DFT results

r²SCAN+rVV10 run on amorphous silicon boron oxynitride (Si₀.₈₂B₀.₁₈O₀.₂₄₄N₁.₁₁₁) (remark: a learned potential made the glass) finished: longitudinal speed of sound = 9.76 km/s, transverse elastic wave velocity = 5.62 km/s
vdW-DF3-opt2 run on antifluorite magnesium germanide finished: longitudinal sound speed = 5.97 km/s, speed of sound (shear) = 3.77 km/s, θ_Debye = 443 K; vs observed: Debye temperature 488 K
rev-vdW-DF2 run on GdRh₂Si₂ (space group I4/mmm, No. 139) finished: longitudinal sound speed = 5.73 km/s, speed of sound (shear) = 3.29 km/s, θ_Debye = 426 K
DFT-LDA run on Laves phase CsBi₂ finished: longitudinal sound speed = 2.45 km/s, speed of sound (shear) = 1.19 km/s, θ_Debye = 121 K; vs observed: Debye temperature 123 K (single crystal, calorimetric, low-temperature specific heat)
vdW-DF3-opt2 run on LiTi₂O₄ spinel finished: longitudinal sound speed = 7.82 km/s, speed of sound (shear) = 4.30 km/s, θ_Debye = 648 K; vs observed: Debye temperature 685 K (spinel, 10 K, calorimetric, specific heat T^3 term)